Simulation summary

Task: estimate the r2SCAN result for Ni2PtGe (space group Cmcm).
Answer: convex hull distance ΔE_hull 74 meV per atom, atomization energy per atom 4.93 eV per atom, N(EF) 0.59 per eV per atom, band-structure Sommerfeld coefficient γ_band 5.60 mJ/(mol K²), mass per unit volume 12.42 g/cc and formation enthalpy with spin-orbit coupling -0.200 eV per atom

Task: estimate the r2SCAN result for monoclinic ScMn3Mg2S8 (space group C2/m).
Answer: convex hull distance ΔE_hull 64 meV per atom, atomization energy per atom 4.21 eV per atom, N(EF) 0.19 per eV per atom, band-structure Sommerfeld coefficient γ_band 6.2 mJ/(mol K²) and mass per unit volume 3.06 g/cc

Q: What does r2SCAN give for tetragonal Ga4Au3Sr2Sb (space group P-4m2)?
A: The convex hull distance ΔE_hull is 68 meV per atom, the atomization energy per atom is 3.36 eV per atom, the N(EF) is 0.31 per eV per atom, the band-structure Sommerfeld coefficient γ_band is 7.4 mJ/(mol K²), the mass per unit volume is 8.68 g/cc and the formation enthalpy with spin-orbit coupling is -0.601 eV per atom.

Task: estimate the r2SCAN result for hexagonal Ga3RhBa2 (space group P63/mmc).
Answer: convex hull distance ΔE_hull 90 meV per atom, atomization energy per atom 3.53 eV per atom, N(EF) 0.61 per eV per atom, band-structure Sommerfeld coefficient γ_band 8.58 mJ/(mol K²) and mass per unit volume 6.62 g/cc

Task: estimate the r2SCAN result for NbVPt14 (space group P4/mmm).
Answer: convex hull distance ΔE_hull 34 meV per atom, atomization energy per atom 6.02 eV per atom, N(EF) 0.95 per eV per atom, band-structure Sommerfeld coefficient γ_band 35.8 mJ/(mol K²), mass per unit volume 19.57 g/cc and formation enthalpy with spin-orbit coupling -0.334 eV per atom

Task: estimate the r2SCAN result for tetragonal PtPdCo2Ge2 (space group P4mm).
Answer: convex hull distance ΔE_hull 115 meV per atom, atomization energy per atom 4.70 eV per atom, N(EF) 0.27 per eV per atom, band-structure Sommerfeld coefficient γ_band 3.78 mJ/(mol K²), mass per unit volume 11.39 g/cc and formation enthalpy with spin-orbit coupling -0.185 eV per atom

Q: What does r2SCAN give for cubic Ti4AuS8 (space group F-43m)?
A: The convex hull distance ΔE_hull is 54 meV per atom, the atomization energy per atom is 4.85 eV per atom, the N(EF) is 0.50 per eV per atom, the band-structure Sommerfeld coefficient γ_band is 15.3 mJ/(mol K²), the mass per unit volume is 4.15 g/cc and the formation enthalpy with spin-orbit coupling is -1.329 eV per atom.

Task: estimate the r2SCAN result for cubic Rh8Y3Sb4 (space group Fm-3m).
Answer: convex hull distance ΔE_hull 0.0 meV per atom, atomization energy per atom 5.19 eV per atom, N(EF) 0.60 per eV per atom, band-structure Sommerfeld coefficient γ_band 21.1 mJ/(mol K²), mass per unit volume 9.70 g/cc and formation enthalpy with spin-orbit coupling -0.778 eV per atom

Task: estimate the r2SCAN result for tetragonal Zn2PdHf2 (space group P4/mbm).
Answer: convex hull distance ΔE_hull 62 meV per atom, atomization energy per atom 4.34 eV per atom, N(EF) 0.58 per eV per atom, band-structure Sommerfeld coefficient γ_band 6.80 mJ/(mol K²), mass per unit volume 11.51 g/cc and formation enthalpy with spin-orbit coupling -0.389 eV per atom

Task: estimate the r2SCAN result for Ca2Ni3RhP4 (space group P-4m2).
Answer: convex hull distance ΔE_hull 61 meV per atom, atomization energy per atom 4.62 eV per atom, N(EF) 0.56 per eV per atom, band-structure Sommerfeld coefficient γ_band 13.2 mJ/(mol K²) and mass per unit volume 5.45 g/cc

Q: What does r2SCAN give for tetragonal PtBa3O5 (space group P4/mbm)?
A: The convex hull distance ΔE_hull is 88 meV per atom, the atomization energy per atom is 5.06 eV per atom, the N(EF) is 0.74 per eV per atom, the band-structure Sommerfeld coefficient γ_band is 15.75 mJ/(mol K²), the mass per unit volume is 7.08 g/cc and the formation enthalpy with spin-orbit coupling is -2.181 eV per atom.

Q: What does r2SCAN give for tetragonal Ga2IrSc3 (space group P4/mmm)?
A: The convex hull distance ΔE_hull is 22 meV per atom, the atomization energy per atom is 4.96 eV per atom, the N(EF) is 0.40 per eV per atom, the band-structure Sommerfeld coefficient γ_band is 5.70 mJ/(mol K²), the mass per unit volume is 7.20 g/cc and the formation enthalpy with spin-orbit coupling is -0.801 eV per atom.

Q: What does r2SCAN give for cubic GaMo6Ge (space group Pm-3)?
A: The convex hull distance ΔE_hull is 0.0 meV per atom, the atomization energy per atom is 5.24 eV per atom, the N(EF) is 0.50 per eV per atom, the band-structure Sommerfeld coefficient γ_band is 9.36 mJ/(mol K²) and the mass per unit volume is 9.91 g/cc.

Task: estimate the r2SCAN+rVV10 result for orthorhombic AgGe2Te3 (space group Immm).
Answer: convex hull distance ΔE_hull 24 meV per atom, atomization energy per atom 3.18 eV per atom, N(EF) 0.41 per eV per atom, band-structure Sommerfeld coefficient γ_band 5.82 mJ/(mol K²), mass per unit volume 6.99 g/cc and formation enthalpy with spin-orbit coupling -0.038 eV per atom

Task: estimate the r2SCAN+U result for Li3Cu4CrO8 (space group C2/m).
Answer: convex hull distance ΔE_hull 59 meV per atom, N(EF) 0.31 per eV per atom, band-structure Sommerfeld coefficient γ_band 11.5 mJ/(mol K²) and mass per unit volume 5.17 g/cc

Task: estimate the r2SCAN result for tetragonal ZnLaCa2 (space group P4mm).
Answer: convex hull distance ΔE_hull 31 meV per atom, atomization energy per atom 2.53 eV per atom, N(EF) 0.62 per eV per atom, band-structure Sommerfeld coefficient γ_band 5.84 mJ/(mol K²) and mass per unit volume 3.49 g/cc

Task: estimate the r2SCAN result for tetragonal Pt8V (space group I4/mmm).
Answer: convex hull distance ΔE_hull 0.0 meV per atom, atomization energy per atom 5.86 eV per atom, N(EF) 1.00 per eV per atom, band-structure Sommerfeld coefficient γ_band 21.24 mJ/(mol K²), mass per unit volume 19.87 g/cc and formation enthalpy with spin-orbit coupling -0.281 eV per atom

Task: estimate the r2SCAN result for rhombohedral Al2ZnAu4La (space group R-3m).
Answer: convex hull distance ΔE_hull 78 meV per atom, atomization energy per atom 3.85 eV per atom, N(EF) 0.36 per eV per atom, band-structure Sommerfeld coefficient γ_band 6.80 mJ/(mol K²), mass per unit volume 11.26 g/cc and formation enthalpy with spin-orbit coupling -0.580 eV per atom

Q: What does r2SCAN give for monoclinic Pt2Sc2Si (space group C2/c)?
A: The convex hull distance ΔE_hull is 90 meV per atom, the atomization energy per atom is 6.02 eV per atom, the N(EF) is 0.43 per eV per atom, the band-structure Sommerfeld coefficient γ_band is 5.05 mJ/(mol K²), the mass per unit volume is 9.73 g/cc and the formation enthalpy with spin-orbit coupling is -1.187 eV per atom.

Task: estimate the r2SCAN result for tetragonal AlMn4Nb3 (space group P4/mmm).
Answer: convex hull distance ΔE_hull 115 meV per atom, atomization energy per atom 4.51 eV per atom, N(EF) 0.41 per eV per atom, band-structure Sommerfeld coefficient γ_band 7.68 mJ/(mol K²) and mass per unit volume 7.40 g/cc

Task: estimate the r2SCAN result for ZrPdZn2 (space group Pmmn).
Answer: convex hull distance ΔE_hull 40 meV per atom, atomization energy per atom 3.66 eV per atom, N(EF) 0.27 per eV per atom, band-structure Sommerfeld coefficient γ_band 2.56 mJ/(mol K²) and mass per unit volume 8.57 g/cc

Q: What does r2SCAN give for tetragonal In4Pd17Se4 (space group I4/m)?
A: The convex hull distance ΔE_hull is 21 meV per atom, the atomization energy per atom is 4.01 eV per atom, the N(EF) is 0.48 per eV per atom, the band-structure Sommerfeld coefficient γ_band is 28.2 mJ/(mol K²) and the mass per unit volume is 10.23 g/cc.

Task: estimate the r2SCAN result for Ta2C (space group Pbcn).
Answer: convex hull distance ΔE_hull 51 meV per atom, atomization energy per atom 8.49 eV per atom, N(EF) 0.28 per eV per atom, band-structure Sommerfeld coefficient γ_band 1.95 mJ/(mol K²), mass per unit volume 15.02 g/cc and formation enthalpy with spin-orbit coupling -0.659 eV per atom
As measured, Ta2C (P-3m1) has a density of 15.1 g/cm³ (298 K) and a formation enthalpy of -200.4 kJ/mol (powder, 298 K, torsion-effusion CO equilibrium pressures at 1740-1900 K). As measured, Ta2C (hexagonal) has a cohesive energy of 8.58 eV per atom (atomization energy from thermochemical data at 298 K).

Task: estimate the r2SCAN result for tetragonal Zr2NiN2 (space group I4/mmm).
Answer: convex hull distance ΔE_hull 2 meV per atom, atomization energy per atom 6.68 eV per atom, N(EF) 0.40 per eV per atom, band-structure Sommerfeld coefficient γ_band 4.70 mJ/(mol K²) and mass per unit volume 7.41 g/cc